[DFT (PBEsol)] CsCl-type RhIn in Pm-3m: coefficient of linear expansion at 300 K averaged over the three principal axes = 11.29 ppm/K, macroscopic Grüneisen parameter at 300 K = 2.383, isobaric heat capacity at 300 K = 49.82 J/(mol K), entropy at 298.15 K = 74.46 J/(mol K)
[DFT (PBEsol)] B1 sodium iodide (NaI): coefficient of linear expansion at 300 K averaged over the three principal axes = 41.90 ppm/K, macroscopic Grüneisen parameter at 300 K = 1.739, isobaric heat capacity at 300 K = 52.16 J/(mol K), entropy at 298.15 K = 97.72 J/(mol K); vs lab value: linear thermal expansion coefficient 45.5 10⁻⁶/K (293 K), Grüneisen parameter 1.59 (298.15 K, thermodynamic), heat capacity 52.1 J/(mol K) (298 K), standard entropy 98.5 J/(mol K) (298 K)
[DFT (PBEsol)] InSb (indium antimonide): coefficient of linear expansion at 300 K averaged over the three principal axes = 5.296 ppm/K, macroscopic Grüneisen parameter at 300 K = 0.585, isobaric heat capacity at 300 K = 48.50 J/(mol K), entropy at 298.15 K = 88.82 J/(mol K); vs lab value: linear thermal expansion coefficient 5.04 10⁻⁶/K (300 K, handbook value), Grüneisen parameter 0.5 (298 K), heat capacity 49.6 J/(mol K) (300 K, listed as cv), standard entropy 86.2 J/(mol K) (zincblende, 298 K)
[DFT (PBEsol)] Ag3Pd in Pm-3m: coefficient of linear expansion at 300 K averaged over the three principal axes = 14.40 ppm/K, macroscopic Grüneisen parameter at 300 K = 2.353, isobaric heat capacity at 300 K = 100.28 J/(mol K), entropy at 298.15 K = 156.40 J/(mol K)